DFT results

According to r²SCAN+U+rVV10, NiSO4 (space group P21/m) (at 300 K) has a lattice thermal conductivity of 6.1 W/(m K), an isotope-pure lattice thermal conductivity (LTC) of 6.1 W/(m K), a phonon thermal conductivity κph in grains of size 100 nm of 4.4 W/(m K), a phonon thermal diffusivity Dph of 2.6 mm²/s, a constant-volume volumetric heat capacity ρc_v of 2.35 MJ/(m³ K) and an anharmonic phonon line width in % of frequency (heat-capacity-weighted average) of 1.9.

At the DFT-r2SCAN level, zinc carbodiimide (space group #166) (evaluated at temperature T = 300 K) shows a lattice thermal conductivity along the a axis of 3.8 W/(m K), a b-direction phonon thermal conductivity kph of 3.8 W/(m K) and a lattice thermal conductivity κl in the c direction of 7.4 W/(m K).

At the r²SCAN+U level, SrLaCrO4 (space group #107) (evaluated at temperature T = 600 K) shows a lattice thermal conductivity along the a axis of 3.1 W/(m K), a b-direction phonon thermal conductivity kph of 3.1 W/(m K) and a lattice thermal conductivity κl in the c direction of 3.0 W/(m K).

According to DFT-r2SCAN, AgCrSnS4 (space group #74) (evaluated at temperature T = 300 K) has a lattice thermal conductivity of 3.9 W/(m K), an isotope-pure lattice thermal conductivity (LTC) of 3.9 W/(m K), a phonon thermal conductivity κph in grains of size 100 nm of 2.2 W/(m K), a phonon thermal diffusivity Dph of 2.1 mm²/s, a constant-volume volumetric heat capacity ρc_v of 1.82 MJ/(m³ K) and an anharmonic phonon line width in % of frequency (heat-capacity-weighted average) of 1.6.

According to DFT-r2SCAN, Zr2N2S (space group P63/mmc) (at 300 K) has a lattice thermal conductivity along the a axis of 22 W/(m K), a b-direction phonon thermal conductivity kph of 22 W/(m K) and a lattice thermal conductivity κl in the c direction of 12 W/(m K).

At the DFT-r2SCAN level, Ce3FeInS7 (space group #173) (evaluated at temperature T = 300 K) shows a lattice thermal conductivity of 0.87 W/(m K), an isotope-pure lattice thermal conductivity (LTC) of 0.87 W/(m K), a phonon thermal conductivity κph in grains of size 100 nm of 0.74 W/(m K), a phonon thermal diffusivity Dph of 0.52 mm²/s, a constant-volume volumetric heat capacity ρc_v of 1.67 MJ/(m³ K) and an anharmonic phonon line width in % of frequency (heat-capacity-weighted average) of 5.2.

According to r²SCAN+U, Ag2FeAlO4 (space group #164) (evaluated at temperature T = 300 K) has a lattice thermal conductivity along the a axis of 26 W/(m K), a b-direction phonon thermal conductivity kph of 26 W/(m K) and a lattice thermal conductivity κl in the c direction of 26 W/(m K).

According to r²SCAN+rVV10, AgIn5Se8 (space group #111) (evaluated at temperature T = 600 K) has a lattice thermal conductivity of 0.84 W/(m K), an isotope-pure lattice thermal conductivity (LTC) of 0.84 W/(m K), a phonon thermal conductivity κph in grains of size 100 nm of 0.71 W/(m K), a phonon thermal diffusivity Dph of 0.58 mm²/s, a constant-volume volumetric heat capacity ρc_v of 1.45 MJ/(m³ K) and an anharmonic phonon line width in % of frequency (heat-capacity-weighted average) of 5.1.

According to r²SCAN+rVV10, Sr4OBr6 (space group #186) (evaluated at temperature T = 300 K) has a lattice thermal conductivity along the a axis of 0.82 W/(m K), a b-direction phonon thermal conductivity kph of 0.82 W/(m K) and a lattice thermal conductivity κl in the c direction of 0.86 W/(m K).

At the DFT-r2SCAN level, BaNd2CoS5 (space group #140) (evaluated at temperature T = 600 K) shows a lattice thermal conductivity of 0.87 W/(m K), an isotope-pure lattice thermal conductivity (LTC) of 0.87 W/(m K), a phonon thermal conductivity κph in grains of size 100 nm of 0.77 W/(m K), a phonon thermal diffusivity Dph of 0.50 mm²/s, a constant-volume volumetric heat capacity ρc_v of 1.74 MJ/(m³ K) and an anharmonic phonon line width in % of frequency (heat-capacity-weighted average) of 7.3.

At the DFT-r2SCAN level, AuInO2 (space group #166) (evaluated at temperature T = 600 K) shows a lattice thermal conductivity of 10 W/(m K), an isotope-pure lattice thermal conductivity (LTC) of 10 W/(m K), a phonon thermal conductivity κph in grains of size 100 nm of 7.0 W/(m K), a phonon thermal diffusivity Dph of 3.9 mm²/s, a constant-volume volumetric heat capacity ρc_v of 2.65 MJ/(m³ K) and an anharmonic phonon line width in % of frequency (heat-capacity-weighted average) of 2.7.

At the DFT-r2SCAN level, monoclinic silver antimony disulfide (space group #15) (evaluated at temperature T = 300 K) shows a lattice thermal conductivity of 0.70 W/(m K), an isotope-pure lattice thermal conductivity (LTC) of 0.70 W/(m K), a phonon thermal conductivity κph in grains of size 100 nm of 0.57 W/(m K), a phonon thermal diffusivity Dph of 0.43 mm²/s, a constant-volume volumetric heat capacity ρc_v of 1.60 MJ/(m³ K) and an anharmonic phonon line width in % of frequency (heat-capacity-weighted average) of 4.2. As measured, AgSbS2 (alloy, Fm-3m) has a thermal conductivity of 0.4 W/(m K) (300 K).

At the r²SCAN+U level, CrRhGeO6 (space group #102) (evaluated at temperature T = 300 K) shows a lattice thermal conductivity along the a axis of 32 W/(m K), a b-direction phonon thermal conductivity kph of 32 W/(m K) and a lattice thermal conductivity κl in the c direction of 40 W/(m K).

According to DFT-r2SCAN, LaHfSbO6 (space group #149) (evaluated at temperature T = 300 K) has a lattice thermal conductivity of 6.1 W/(m K), an isotope-pure lattice thermal conductivity (LTC) of 6.1 W/(m K), a phonon thermal conductivity κph in grains of size 100 nm of 4.1 W/(m K), a phonon thermal diffusivity Dph of 2.7 mm²/s, a constant-volume volumetric heat capacity ρc_v of 2.22 MJ/(m³ K) and an anharmonic phonon line width in % of frequency (heat-capacity-weighted average) of 1.4.

At the r²SCAN+rVV10 level, ZnIn2Te3S (space group #1) (evaluated at temperature T = 600 K) shows a lattice thermal conductivity of 1.9 W/(m K), an isotope-pure lattice thermal conductivity (LTC) of 1.9 W/(m K), a phonon thermal conductivity κph in grains of size 100 nm of 1.3 W/(m K), a phonon thermal diffusivity Dph of 1.5 mm²/s, a constant-volume volumetric heat capacity ρc_v of 1.32 MJ/(m³ K) and an anharmonic phonon line width in % of frequency (heat-capacity-weighted average) of 3.8.

At the DFT-r2SCAN level, 6H-BaRuO3 (space group P63/mmc) (at 600 K) (remark: metallic, and in good metals electrons carry most of the heat; the lattice part leaves out scattering by electrons, so may be too high) shows a lattice thermal conductivity along the a axis of 1.6 W/(m K), a b-direction phonon thermal conductivity kph of 1.6 W/(m K) and a lattice thermal conductivity κl in the c direction of 1.5 W/(m K).

According to r²SCAN+rVV10, AlSe (space group P63mc) (at 600 K) has a lattice thermal conductivity of 11 W/(m K), an isotope-pure lattice thermal conductivity (LTC) of 12 W/(m K), a phonon thermal conductivity κph in grains of size 100 nm of 6.8 W/(m K), a phonon thermal diffusivity Dph of 6.7 mm²/s, a constant-volume volumetric heat capacity ρc_v of 1.61 MJ/(m³ K) and an anharmonic phonon line width in % of frequency (heat-capacity-weighted average) of 1.5.

At the r²SCAN+rVV10 level, ZnAl4S7 (space group #31) (evaluated at temperature T = 300 K) shows a lattice thermal conductivity of 3.3 W/(m K), an isotope-pure lattice thermal conductivity (LTC) of 3.3 W/(m K), a phonon thermal conductivity κph in grains of size 100 nm of 2.1 W/(m K), a phonon thermal diffusivity Dph of 2.2 mm²/s, a constant-volume volumetric heat capacity ρc_v of 1.45 MJ/(m³ K) and an anharmonic phonon line width in % of frequency (heat-capacity-weighted average) of 1.3.

According to DFT-r2SCAN, luzonite Ga3AlAs4 (space group P-43m) (at 300 K) has a lattice thermal conductivity of 36 W/(m K), an isotope-pure lattice thermal conductivity (LTC) of 36 W/(m K), a phonon thermal conductivity κph in grains of size 100 nm of 13 W/(m K), a phonon thermal diffusivity Dph of 21 mm²/s, a constant-volume volumetric heat capacity ρc_v of 1.67 MJ/(m³ K) and an anharmonic phonon line width in % of frequency (heat-capacity-weighted average) of 0.36.

According to r²SCAN+rVV10, SrBiCuSe3 (space group P21/m) (at 300 K) has a lattice thermal conductivity of 1.1 W/(m K), an isotope-pure lattice thermal conductivity (LTC) of 1.1 W/(m K), a phonon thermal conductivity κph in grains of size 100 nm of 0.85 W/(m K), a phonon thermal diffusivity Dph of 0.68 mm²/s, a constant-volume volumetric heat capacity ρc_v of 1.55 MJ/(m³ K) and an anharmonic phonon line width in % of frequency (heat-capacity-weighted average) of 7.7.

According to r²SCAN+U, ZnVSiO5 (space group P-1) (at 300 K) has a lattice thermal conductivity of 4.4 W/(m K), an isotope-pure lattice thermal conductivity (LTC) of 4.4 W/(m K), a phonon thermal conductivity κph in grains of size 100 nm of 3.4 W/(m K), a phonon thermal diffusivity Dph of 1.7 mm²/s, a constant-volume volumetric heat capacity ρc_v of 2.65 MJ/(m³ K) and an anharmonic phonon line width in % of frequency (heat-capacity-weighted average) of 2.8.

According to r²SCAN+rVV10, scandium sesquiselenide (space group #11) (evaluated at temperature T = 600 K) has a lattice thermal conductivity of 2.0 W/(m K), an isotope-pure lattice thermal conductivity (LTC) of 2.1 W/(m K), a phonon thermal conductivity κph in grains of size 100 nm of 1.6 W/(m K), a phonon thermal diffusivity Dph of 1.2 mm²/s, a constant-volume volumetric heat capacity ρc_v of 1.68 MJ/(m³ K) and an anharmonic phonon line width in % of frequency (heat-capacity-weighted average) of 3.3.

According to DFT-r2SCAN, Ba3Sr2CaO6 (space group C2/m) (at 300 K) has a lattice thermal conductivity along the a axis of 2.3 W/(m K), a b-direction phonon thermal conductivity kph of 2.0 W/(m K) and a lattice thermal conductivity κl in the c direction of 2.4 W/(m K).

At the r²SCAN+rVV10 level, CsGdS2 (space group #194) (evaluated at temperature T = 300 K) shows a lattice thermal conductivity along the a axis of 4.5 W/(m K), a b-direction phonon thermal conductivity kph of 4.5 W/(m K) and a lattice thermal conductivity κl in the c direction of 2.5 W/(m K).

According to DFT-r2SCAN, SrBe2N2 (space group #140) (evaluated at temperature T = 300 K) has a lattice thermal conductivity along the a axis of 20 W/(m K), a b-direction phonon thermal conductivity kph of 20 W/(m K) and a lattice thermal conductivity κl in the c direction of 7.6 W/(m K).

According to DFT-r2SCAN, Ca3Ga2P4 (space group #15) (evaluated at temperature T = 600 K) has a lattice thermal conductivity of 1.1 W/(m K), an isotope-pure lattice thermal conductivity (LTC) of 1.1 W/(m K), a phonon thermal conductivity κph in grains of size 100 nm of 0.94 W/(m K), a phonon thermal diffusivity Dph of 0.61 mm²/s, a constant-volume volumetric heat capacity ρc_v of 1.82 MJ/(m³ K) and an anharmonic phonon line width in % of frequency (heat-capacity-weighted average) of 6.6.

At the r²SCAN+rVV10 level, Ba2GeTe2S2 (space group P21/m) (at 300 K) shows a lattice thermal conductivity of 1.2 W/(m K), an isotope-pure lattice thermal conductivity (LTC) of 1.3 W/(m K), a phonon thermal conductivity κph in grains of size 100 nm of 0.92 W/(m K), a phonon thermal diffusivity Dph of 1.0 mm²/s, a constant-volume volumetric heat capacity ρc_v of 1.23 MJ/(m³ K) and an anharmonic phonon line width in % of frequency (heat-capacity-weighted average) of 2.3.

According to DFT-r2SCAN, FeGe (space group C2/m) (at 300 K) (remark: metallic, and in good metals electrons carry most of the heat; the lattice part leaves out scattering by electrons, so may be too high) has a lattice thermal conductivity along the a axis of 3.1 W/(m K), a b-direction phonon thermal conductivity kph of 5.0 W/(m K) and a lattice thermal conductivity κl in the c direction of 5.6 W/(m K).

At the DFT-r2SCAN level, YWN3 (space group #40) (evaluated at temperature T = 600 K) shows a lattice thermal conductivity of 3.1 W/(m K), an isotope-pure lattice thermal conductivity (LTC) of 3.1 W/(m K), a phonon thermal conductivity κph in grains of size 100 nm of 2.4 W/(m K), a phonon thermal diffusivity Dph of 1.2 mm²/s, a constant-volume volumetric heat capacity ρc_v of 2.54 MJ/(m³ K) and an anharmonic phonon line width in % of frequency (heat-capacity-weighted average) of 4.7.

According to DFT-r2SCAN, iridium(III) fluoride (space group #167) (evaluated at temperature T = 600 K) has a lattice thermal conductivity along the a axis of 9.8 W/(m K), a b-direction phonon thermal conductivity kph of 9.8 W/(m K) and a lattice thermal conductivity κl in the c direction of 14 W/(m K).

At the DFT-r2SCAN level, YAlGeO5 (space group #55) (evaluated at temperature T = 600 K) shows a lattice thermal conductivity along the a axis of 4.6 W/(m K), a b-direction phonon thermal conductivity kph of 5.6 W/(m K) and a lattice thermal conductivity κl in the c direction of 6.3 W/(m K).

According to DFT-r2SCAN, gadolinium orthothiophosphate (space group #142) (evaluated at temperature T = 300 K) has a lattice thermal conductivity along the a axis of 1.7 W/(m K), a b-direction phonon thermal conductivity kph of 1.7 W/(m K) and a lattice thermal conductivity κl in the c direction of 1.9 W/(m K).